- trigonal InAl2As2Bi [P3m1]: PBEsol+D3(BJ) elastic constant C44 23.23 GPa, Hill-averaged Poisson ratio 0.305, polycrystalline P-wave velocity 4.169 km s⁻¹, polycrystalline transverse sound velocity 2.209 km s⁻¹, θD from elastic constants 246.3 K
- tetragonal ScAl4Sb5 [I-4]: SevenNet-l3i5 (machine-learned potential) elastic constant C44 12.51 GPa, Hill-averaged Poisson ratio 0.395, polycrystalline P-wave velocity 3.724 km s⁻¹, polycrystalline transverse sound velocity 1.551 km s⁻¹, θD from elastic constants 165.6 K
- rhombohedral BaSrCuZn [R3m]: SevenNet-l3i5 (machine-learned potential) elastic constant C44 0.80 GPa, Hill-averaged Poisson ratio 0.266, polycrystalline P-wave velocity 1.938 km s⁻¹, polycrystalline transverse sound velocity 1.094 km s⁻¹, θD from elastic constants 108.5 K
- Sr3Se2Te [P-3m1]: PET-OMAD-S (machine-learned potential) elastic constant C44 33.85 GPa, Hill-averaged Poisson ratio 0.239, polycrystalline P-wave velocity 3.950 km s⁻¹, polycrystalline transverse sound velocity 2.313 km s⁻¹, θD from elastic constants 241.2 K
- rhombohedral CdAlAsTe [R3m], on the lattice of CdAlSbTe: SevenNet-l3i5 (machine-learned potential) elastic constant C44 14.73 GPa, Hill-averaged Poisson ratio 0.209, polycrystalline P-wave velocity 3.244 km s⁻¹, polycrystalline transverse sound velocity 1.968 km s⁻¹, θD from elastic constants 202.0 K
- cubic Rb2AuBr [Fm-3m]: vdW-DF3-opt2 elastic constant C44 9.68 GPa, Hill-averaged Poisson ratio 0.240, polycrystalline P-wave velocity 2.389 km s⁻¹, polycrystalline transverse sound velocity 1.397 km s⁻¹, θD from elastic constants 142.2 K
- tetragonal MoNi4Pd2Zn [P-4m2]: MACE-MPA-0 (machine-learned potential) elastic constant C44 95.29 GPa, Hill-averaged Poisson ratio 0.307, polycrystalline P-wave velocity 5.358 km s⁻¹, polycrystalline transverse sound velocity 2.826 km s⁻¹, θD from elastic constants 401.2 K
- zinc-blende HgSe: r2SCAN meta-GGA elastic constant C44 21.3 GPa, elastic constant C66 21.3 GPa [expt.: C44 23.07 GPa (0 K, 10 MHz ultrasonic pulse-echo)]
- Ta4Nb3 [I4/mmm]: MACE-MPA-0 (machine-learned potential) elastic constant C44 15.33 GPa, Hill-averaged Poisson ratio 0.438, polycrystalline P-wave velocity 4.008 km s⁻¹, polycrystalline transverse sound velocity 1.332 km s⁻¹, θD from elastic constants 171.3 K
- tetragonal Sr3LaFe4C4 [I4mm]: MACE-MPA-0 (machine-learned potential) elastic constant C44 17.66 GPa, Hill-averaged Poisson ratio 0.261
- tetragonal TiAg [P4/mmm]: r2SCAN meta-GGA elastic constant C44 68.44 GPa
- ZnGa6SnN8 [P-42m]: PET-OMat-S (machine-learned potential) elastic constant C44 129.4 GPa, Hill-averaged Poisson ratio 0.247, polycrystalline P-wave velocity 6.808 km s⁻¹, polycrystalline transverse sound velocity 3.947 km s⁻¹, θD from elastic constants 564.6 K
- Ba2PBr [R-3m]: SevenNet-l3i5 (machine-learned potential) elastic constant C44 15.27 GPa, Hill-averaged Poisson ratio 0.253, polycrystalline P-wave velocity 3.199 km s⁻¹, polycrystalline transverse sound velocity 1.840 km s⁻¹, θD from elastic constants 181.1 K
- tetragonal Nb2CrAg [P4/mmm]: MACE-MPA-0 (machine-learned potential) (remark: doubtful: the cell is unstable against strain in DFT) elastic constant C44 16.02 GPa, Hill-averaged Poisson ratio 0.399, polycrystalline P-wave velocity 4.325 km s⁻¹, polycrystalline transverse sound velocity 1.777 km s⁻¹, θD from elastic constants 235.1 K
- tetragonal MgMnSi [P4/nmm]: r2SCAN meta-GGA (remark: doubtful) elastic constant C44 49.30 GPa, local orbital moment on the most magnetic species 0.021 Bohr magnetons, Hill-averaged Poisson ratio 0.199, polycrystalline P-wave velocity 6.349 km s⁻¹, polycrystalline transverse sound velocity 3.893 km s⁻¹, θD from elastic constants 510.1 K
- tetragonal Ni5CdP [P4/mmm], on the lattice of Ni5InP: SevenNet-l3i5 (machine-learned potential) elastic constant C44 49.11 GPa, Hill-averaged Poisson ratio 0.361, polycrystalline P-wave velocity 5.308 km s⁻¹, polycrystalline transverse sound velocity 2.475 km s⁻¹, θD from elastic constants 357.9 K
- RhCoCdAl [F-43m]: r2SCAN meta-GGA (remark: doubtful: the cells may be in different spin or electronic states, so their differences needn't come from the stated change) elastic constant C44 79.40 GPa
- trigonal Sc2H2ClBr3 [P3m1]: PET-MAD-S 1.6+D3(BJ) (machine-learned potential) elastic constant C44 8.63 GPa, Hill-averaged Poisson ratio 0.240
- BaCuPSe4 [I-4]: SevenNet-l3i5 (machine-learned potential) elastic constant C44 6.35 GPa, Hill-averaged Poisson ratio 0.396, polycrystalline P-wave velocity 2.827 km s⁻¹, polycrystalline transverse sound velocity 1.173 km s⁻¹, θD from elastic constants 126.2 K
- tetragonal LaPdGa5 [P4/mmm]: PET-OMAD-S (machine-learned potential) elastic constant C44 41.81 GPa, Hill-averaged Poisson ratio 0.285, polycrystalline P-wave velocity 4.211 km s⁻¹, polycrystalline transverse sound velocity 2.309 km s⁻¹, θD from elastic constants 287.0 K
- trigonal Cd3Hg2ZnTe6 [P3m1]: Stillinger-Weber (force field) elastic constant C44 15.48 GPa, Hill-averaged Poisson ratio 0.322, polycrystalline P-wave velocity 3.222 km s⁻¹, polycrystalline transverse sound velocity 1.651 km s⁻¹, θD from elastic constants 171.9 K
- tetragonal Ba2Li [I4/mcm]: PET-MAD-S 1.6 (machine-learned potential) elastic constant C44 8.28 GPa, Hill-averaged Poisson ratio 0.199, polycrystalline P-wave velocity 2.373 km s⁻¹, polycrystalline transverse sound velocity 1.454 km s⁻¹, θD from elastic constants 129.6 K
- KBrCl2 [R-3m]: HSE06 hybrid DFT elastic constant C44 5.74 GPa
- rhombohedral Ti6CSb [R-3]: MACE-MPA-0 (machine-learned potential) elastic constant C44 49.90 GPa, Hill-averaged Poisson ratio 0.303, polycrystalline P-wave velocity 6.133 km s⁻¹, polycrystalline transverse sound velocity 3.261 km s⁻¹, θD from elastic constants 429.8 K
- trigonal Hg6S2Se3Te [P3m1]: DFT (PBEsol) elastic constant C44 11.68 GPa, Hill-averaged Poisson ratio 0.376, polycrystalline P-wave velocity 2.962 km s⁻¹, polycrystalline transverse sound velocity 1.321 km s⁻¹, θD from elastic constants 145.2 K
- TiMoCN [P4mm]: MACE-MPA-0 (machine-learned potential) elastic constant C44 99.78 GPa, Hill-averaged Poisson ratio 0.297, polycrystalline P-wave velocity 8.293 km s⁻¹, polycrystalline transverse sound velocity 4.458 km s⁻¹, θD from elastic constants 684.2 K
- rhombohedral Zn6HgS6Se [R3m]: PET-OMat-S (machine-learned potential) elastic constant C44 26.86 GPa, Hill-averaged Poisson ratio 0.296, polycrystalline P-wave velocity 4.654 km s⁻¹, polycrystalline transverse sound velocity 2.507 km s⁻¹, θD from elastic constants 299.5 K
- tetragonal Nb8Mn [I4/mmm]: PET-OMat-S (machine-learned potential) elastic constant C44 8.56 GPa, Hill-averaged Poisson ratio 0.442, polycrystalline P-wave velocity 4.948 km s⁻¹, polycrystalline transverse sound velocity 1.598 km s⁻¹, θD from elastic constants 208.6 K
- rhombohedral CdHg2Zn2Se5 [R3m]: PET-OMAD-S (machine-learned potential) elastic constant C44 16.27 GPa, Hill-averaged Poisson ratio 0.351, polycrystalline P-wave velocity 3.426 km s⁻¹, polycrystalline transverse sound velocity 1.641 km s⁻¹, θD from elastic constants 185.4 K
- tetragonal SrMnSi [P4/nmm]: PET-OMat-S (machine-learned potential) (remark: doubtful: it relaxed to a cell whose proportions differ from the given one's by over 8%) elastic constant C44 36.61 GPa, Hill-averaged Poisson ratio 0.204, polycrystalline P-wave velocity 4.578 km s⁻¹, polycrystalline transverse sound velocity 2.791 km s⁻¹, θD from elastic constants 320.8 K
- LuBiO3 [R3c]: MACE-MPA-0 (machine-learned potential) elastic constant C44 36.81 GPa, Hill-averaged Poisson ratio 0.313, polycrystalline P-wave velocity 3.740 km s⁻¹, polycrystalline transverse sound velocity 1.952 km s⁻¹, θD from elastic constants 261.5 K
- Hf3TiBi2P2 [P3m1]: PET-MAD-S 1.6 (machine-learned potential) elastic constant C44 97.34 GPa, Hill-averaged Poisson ratio 0.259